{"formula": "V2Al3", "sg": "C2/m", "case": "-2% uniaxial strain along [001]", "xc": "r2SCAN", "frequency of the lowest Γ-point optical mode (negative values denote imaginary frequencies) [1/cm]": 206.5}
{"formula": "Zr4V3CrGe4", "sg": "C2/m", "case": "at 5 GPa", "xc": "r2SCAN", "lattice constant a [angstrom]": 5.219, "unit-cell parameter b [angstrom]": 14.27, "c-axis lattice parameter [angstrom]": 5.220, "ρ_calc [g/cm³]": 7.350, "mean NN distance [angstrom]": 2.615, "shortest Ge–neighbor distance in the first coordination shell [angstrom]": 2.569}
{"formula": "Ra2Ag5CmS6", "sg": "C2/m", "xc": "r2SCAN", "VB1–VB2 splitting in the spin channel of the VBM [eV]": 0.25}
{"formula": "Ba3SnO(110)/cubic TaN(100) interface", "xc": "r2SCAN+rVV10", "work of separation W_sep [J m-2]": 0.765, "shortest nearest-neighbor distance across the interface [angstrom]": 2.73, "contact potential difference [eV]": -1.34}
{"formula": "C13H14N2O3S", "sg": "P-1, #2", "xc": "r2SCAN+rVV10", "Vzz(S) [×10²¹ V/m²]": 21.0, "EFG asymmetry (S)": 0.58, "S quadrupolar coupling constant CQ (absolute value) [MHz]": 35.3, "highest nuclear quadrupole resonance frequency of sulfur [MHz]": 18.6}
{"formula": "Co5Ru", "sg": "Amm2, #38", "case": "ruthenium-99 Mössbauer spectra", "xc": "r2SCAN", "δ(Ru) relative to metallic Ru [mm/s]": 0.07, "quadrupolar coupling constant at the Ru nucleus [mm/s]": 0.43, "Vzz(Ru) [×10²¹ V/m²]": 5.55, "EFG asymmetry (Ru)": 0.21}
{"formula": "Ni2SiO4 spinel", "case": "+0.8% biaxial strain in the (110) plane", "experiment": "unstrained Ni2SiO4 (Fd-3m): highest zone-centre phonon 848 cm⁻¹ (Raman)", "xc": "SevenNet-0 (machine-learned potential)", "remark": "without LO-TO splitting", "top zone-centre optical mode [1/cm]": 775}
{"formula": "BaAgP3O9", "sg": "P2_12_12_1, #19", "case": "H interstitial", "xc": "DD-RSH-CAM", "transition level (+/-) above Ev [eV]": 5.30, "transition level (+/-) below Ec [eV]": 2.74}
{"formula": "YbAl2S4", "sg": "Cccm", "xc": "r2SCAN shifted to the HSE06 gap", "RI at 589 nm (along a)": 2.20, "refractive index along the b axis at 589 nm": 2.17, "refractive index at 589 nm for light polarized along c": 2.16}
{"formula": "Li3TlTiSe4", "sg": "P-43m, #215", "xc": "r2SCAN+rVV10", "number of 6s electrons per thallium atom in filled states": 1.9, "occupied Tl 6s band center relative to the valence band maximum [eV]": -3.73, "number of 6p electrons per thallium atom in filled states": 0.9, "number of 3d electrons per titanium atom in filled states": 2.8, "occupied Ti 3d band center relative to the valence band maximum [eV]": -1.49, "number of 4p electrons per selenium atom in filled states": 4.9}
{"formula": "Mn2V3Sb(PO4)6", "sg": "P1, #1", "xc": "r2SCAN+U", "stiffness coefficient c11 [GPa]": 204, "stiffness coefficient c12 [GPa]": 101, "stiffness coefficient c13 [GPa]": 106, "stiffness coefficient c22 [GPa]": 236, "stiffness coefficient c23 [GPa]": 106, "stiffness coefficient c33 [GPa]": 209}
{"formula": "LaSc3S4", "sg": "Pm-3m, #221", "case": "+1.5% biaxial strain in the (001) plane", "xc": "HSE06", "density of states N(E) averaged over approximately EF ± 0.2 eV [states/eV per atom]": 0.482, "strain energy Es [meV atom⁻¹]": 6.817, "average in-plane stress (tensile positive) [GPa]": 3.497}
{"formula": "Ta6Mo5Ir", "sg": "Immm, #71", "xc": "r2SCAN", "CIELAB lightness L*": 80, "CIELAB a*": 0.00, "b* value": 4, "CIELAB chroma C*": 4}
{"formula": "Ag3Hf2F14", "sg": "P-1, #2", "xc": "r2SCAN", "total magnetic moment per atom [μB/atom]": 0.00}
{"formula": "CaAuGe", "sg": "Pnma, #62", "xc": "r2SCAN", "Fermi-level DOS including spin-orbit effects [per eV per atom]": 0.24}
{"formula": "Cs6OCl4", "sg": "R-3c, #167", "xc": "r2SCAN+rVV10", "u_rms,∥c(Cs, 298 K) [angstrom]": 0.166, "Cs RMS displacement ⊥ c at 298 K [angstrom]": 0.168, "u_rms,∥c(O, 298 K) [angstrom]": 0.146, "O RMS displacement ⊥ c at 298 K [angstrom]": 0.152, "u_rms,∥c(Cl, 298 K) [angstrom]": 0.177, "Cl RMS displacement ⊥ c at 298 K [angstrom]": 0.190}